crystal & symmetry & case & functional & remark & result & observed \\
\hline
orthorhombic Au₃PdSr₂ & Pmm2 & - & r²SCAN & - & elastic constant (C11) 57.6 GPa; elastic constant (C12) 35.7 GPa; elastic constant (C13) 36.4 GPa; elastic constant (C22) 113 GPa; elastic constant (C23) 88.7 GPa; elastic constant (C33) 110 GPa & - \\
orthorhombic AlZn₂PtSr & Imm2 & - & r²SCAN & - & colour CIELAB (L*) 88; colour CIELAB (a*) -1; colour CIELAB (b*) 6; colour CIELAB (C*) 6 & - \\
orthorhombic Pd₄Ca₂Sb₃ & Cmce & - & r²SCAN & - & permittivity at 633 nm (ε1) -3.0; permittivity at 633 nm (ε2) 11 & - \\
alpha-chromic oxide & - & - & vdW-DF-cx & - & isotropic shear modulus 97.7 GPa; isotropic Young's modulus 255 GPa; isotropic Poisson's ratio 0.304; elastic constant C11 307 GPa; elastic constant C12 136 GPa; elastic constant C13 185 GPa & shear modulus = 123.2 GPa (α-Al2O3 type (trigonal), single crystal, 293 K, Hill average, ultrasonic pulse), Young's modulus = 276 GPa (possibly elevated), Poisson's ratio = 0.266 (isotropic average of measured elastic constants), C11 = 374 GPa (single crystal), C12 = 148 GPa (eskolaite, 298 K), C13 = 175 GPa (single crystal) \\
trigonal NbKRbBr₆ & P3̄1c & - & r2SCAN+rVV10 shifted to the HSE06 gap & - & calculated onset above band gap 0.12 eV; onset of direct absorption at 10 per μm 3.42 eV; direct absorption at 589 nm 0.00 per μm; efficiency of an ideal solar cell 0.5 μm thick by direct absorption 10.3 % & - \\
orthorhombic SnInLa₄N & Cmcm & - & r²SCAN & - & states at Fermi level with spin-orbit coupling 0.47 per eV per atom & - \\
rhombohedral GaZnIrSr & R3m & - & HSE06 & - & density of states within about 0.2 eV of the Fermi level 0.469 states/eV per atom; mean Fermi velocity 5.279 10⁵ m/s & - \\
L12 Rh₃Sc (111) & - & Rh3Sc termination above Rh3Sc & r²SCAN & - & outer atoms move out from slab middle (Sc) -0.03 Å; outer atoms move out from slab middle (Rh) -0.07 Å & - \\
monoclinic TcMo₃C₂ & P2₁ & - & r²SCAN & - & shear modulus 140.1 GPa; Young's modulus 366 GPa & - \\
monoclinic LiSbO₂ & P2₁/m & - & TM & doubtful: it includes the strain energy of another functional's geometry & formation energy -1.69 eV/atom & - \\
monolayer phosphorene on VSe2 & - & - & r2SCAN+rVV10 & - & unrelaxed work of separation 0.318 J/m²; spacing 3.414 Å; work function of the contact 5.200 eV; change of vacuum level on adding the sheet -0.074 eV & - \\
cubic nickel orthogermanate (311) & Fd3̄m & half a plane of Ni termination above 4 O, from the bulk band edges & r2SCAN+U & - & surface ionization energy 6.66 eV & - \\
orthorhombic palladium diantimonide & Pnnm & - & LDA & doubtful: it includes the strain energy of another functional's geometry & formation energy -0.35 eV/atom & - \\
monoclinic In₂B₃As₄Sb & Cm & - & r²SCAN & - & lowest optical phonon at the zone centre (negative if imaginary) 42.53 cm⁻¹ & - \\
monoclinic Ru₂Ca₂Si₂C & C2/m & - & r²SCAN & - & mean interband ε2 from 800 to 2500 nm 19 & - \\
orthorhombic V₁₁Ge₈ & Pnma & - & r²SCAN & - & formation energy -0.39 eV/atom & - \\
ScV2AlO6 & R3 & neutral Al vacancy, 40-atom cell, from the pure elements & r²SCAN & - & formation energy 4.24 eV & - \\
tetragonal MnBiCa₂Se₄ (101) & P4/mmm & - & r2SCAN+rVV10 & - & surface energy 0.62 J/m2 & - \\
triclinic CoRb₄O₄ & P1̄ & - & r2SCAN+U & - & formation energy -1.40 eV/atom & - \\
EuPd2Ge & Pnma & - & r²SCAN & - & mean Bader basin volume (Eu) 18.8 Å³; mean Bader basin volume (Pd) 20.6 Å³; mean Bader basin volume (Ge) 17.1 Å³ & - \\
tetragonal PtNi₁₂Sb₃ & P4/mmm & - & r²SCAN & - & mean Bader basin volume (Ni) 11.1 Å³; mean Bader basin volume (Pt) 16.8 Å³; mean Bader basin volume (Sb) 16.2 Å³ & - \\
trigonal Fe₂SrBa₃O₉ & P3̄m1 & - & r2SCAN+U & - & bulk modulus 98 GPa & - \\
Ni₂Ge(100) on hexagonal CdSe(112̄0) & - & - & r2SCAN+rVV10 & - & shortest distance across 2.37 Å; interface dipole -0.02 eV & - \\
orthorhombic FeI₃Br₄ & Imm2 & - & r2SCAN+U+rVV10 & - & net magnetic moment 0.00 μB/atom & - \\
monoclinic Al₂GaNa₄Si₃O₁₂I (111) & Cc & - & r²SCAN & perhaps lowered by a distortion & surface energy 1.10 J/m2 & - \\
trigonal Pb₃Mg₃TeO₁₄P₂ & P321 & - & r²SCAN & - & elastic constant (C11) 111 GPa; elastic constant (C12) 56.3 GPa; elastic constant (C13) 55.8 GPa; elastic constant (C33) 143 GPa; elastic constant (C44) 26.6 GPa; elastic constant (C14) 8.3 GPa & - \\
orthorhombic Ca₅Te₃O₁₄ & Cmce & - & r²SCAN & - & formation energy -2.27 eV/atom & - \\
tetragonal RuNb₈ (101) & I4/mmm & d_slab = 9.2 Å & PBEsol & - & surface energy 2.79 J/m2 & - \\
tetragonal gallium orthoniobate & I4₁md & - & PBEsol & - & shear modulus 87 GPa; Young's modulus 229 GPa & - \\
cubic Cu₂ZrY & Fm3̄m & - & HSE06 & doubtful & volume 19.3 Å³/atom & - \\
tetragonal AgTi & P4/mmm & - & HSE06 & - & lowest optical phonon at the zone centre (negative if imaginary) 163.5 cm⁻¹ & - \\
cadmium(II) telluride & - & nearest-neighbor Na_Cd–P_Te pair & r²SCAN & the host may rearrange around Na_Cd–P_Te(0); a lower state of Na_Cd–P_Te(0) may be missing & transition level above valence band (0/-1) 0.21 eV & - \\